Within B1WC, trigonal ordered GaAs0.75Sb0.25 (space group P3m1) is found to have a calculated direct band gap of 0.223 eV. In the lab, GaAs0.75Sb0.25 (alloy, F-43m) shows a band gap of 1.08 eV (film, 300 K, photoemission).
HfSnS4 (space group P-3m1) (on the lattice of HfTiS4) was studied in DD-RSH-CAM, where its calculated direct band gap equals 2.487 eV.
hexagonal KNbTe2 (space group P63/mmc) was studied in DFT-HSE06, where its calculated direct band gap equals 1.017 eV.
PbIn2O4 (space group Fd-3m) (on the lattice of CaIn2O4) was studied in DFT-HSE06, where its calculated direct band gap equals 3.335 eV, its Hill shear modulus equals 21.56 GPa, its polycrystalline Young's modulus (Hill) equals 62.10 GPa, its C11 equals 199.8 GPa, its C12 equals 160.3 GPa and its C44 equals 22.85 GPa.
orthorhombic trifluorophosphine (space group Ama2) (+1.5% biaxial strain in the (100) plane, other dimensions held) was studied in r²SCAN+D3(BJ), where its calculated direct band gap equals 6.338 eV.
Within HSE03, a (110) slab of tetragonal Ca3SnSe4 (space group P4/mmm) (11.8 Å film) is found to have a calculated direct band gap of 1.851 eV.
Ru2Ge3 (space group R-3c) (+0.5% biaxial strain in the (10-10) plane) was studied in GLLB-SC, where its calculated direct band gap equals 0.403 eV. Experiment gives unstrained Ru2Ge3 (high-temperature, P-4c2) a band gap of 0.34 eV (thermal gap).
Within LDA (VWN), MgGeS2 (space group P63mc) (on the lattice of MgSnS2) is found to have a calculated direct band gap of 1.794 eV.
Within DFT-HSE06, tetragonal Ti2GeO6 (space group P42/mnm) is found to have a calculated direct band gap of 3.024 eV.
tetragonal Pb2Ca2Sb2Se (space group I4/mmm) was studied in WC (remark: doubtful: the gap is so narrow that the bands may be crossed or inverted), where its calculated direct band gap equals 0.560 eV.
La4GeZrO10 (space group Amm2) was studied in DFT (LDA), where its calculated direct band gap equals 3.094 eV.
Within DFT-r2SCAN, Li3NbSeTe3 (space group R3m) is found to have a calculated direct band gap of 2.174 eV.
Within DFT (LDA), Pt2SeS (space group Fmmm) (-2.25% uniaxial strain along [100], other dimensions held) is found to have a calculated direct band gap of 0.197 eV.
Within DFT-r2SCAN, rhombohedral VCoNiSi3 (space group R3m) (+1.5% uniaxial strain along [1-100]) (remark: doubtful: the gap is so narrow that the bands may be crossed or inverted) is found to have a calculated direct band gap of 0.964 eV.
rhombohedral Sr3Ca3SnS8 (space group R-3m) (+3% uniaxial strain along [11-20], other dimensions held) was studied in DFT-HSE06, where its calculated direct band gap equals 2.067 eV.
Li2TlGaSe4 (space group I-42m) was studied in DFT-r2SCAN, where its calculated direct band gap equals 1.030 eV.
Within DD-RSH-CAM, RhSeBr (space group P3m1) is found to have a calculated direct band gap of 2.310 eV.
Within DFT-HSE06, the (001) surface of K2TlCl3 (space group Immm) (6.7 Å film) is found to have a calculated direct band gap of 4.601 eV.
Within evGW@r²SCAN, LaGaWO6 (space group P312) is found to have a calculated direct band gap of 5.329 eV.
orthorhombic Ag2CdSiS4 (space group Pmn21) (-0.8% biaxial strain in the (010) plane) was studied in DFT-HSE06, where its calculated direct band gap equals 2.230 eV, its strain energy per atom equals 0.720 meV per atom and its half-trace of the in-plane stress tensor (compression negative) equals -0.631 GPa. In experiments on unstrained Ag2CdSiS4 (Pmn21), the band gap is 2.56 eV (powder, diffuse reflectance).
monoclinic Ga2SnGeO7 (space group Cm) (on the lattice of In2SnGeO7) was studied in r²SCANh, where its calculated direct band gap equals 2.540 eV.
GeSiO4 (space group I41md) was studied in DFT-r2SCAN, where its calculated direct band gap equals 4.017 eV.
orthorhombic YSc3In2N6 (space group Amm2) (-1.2% biaxial strain in the (001) plane) was studied in rSCAN, where its calculated direct band gap equals 1.253 eV.
Ga5N3O3 (space group Pmm2) (on the lattice of Al5N3O3) was studied in DFT-PBEsol, where its calculated direct band gap equals 1.812 eV.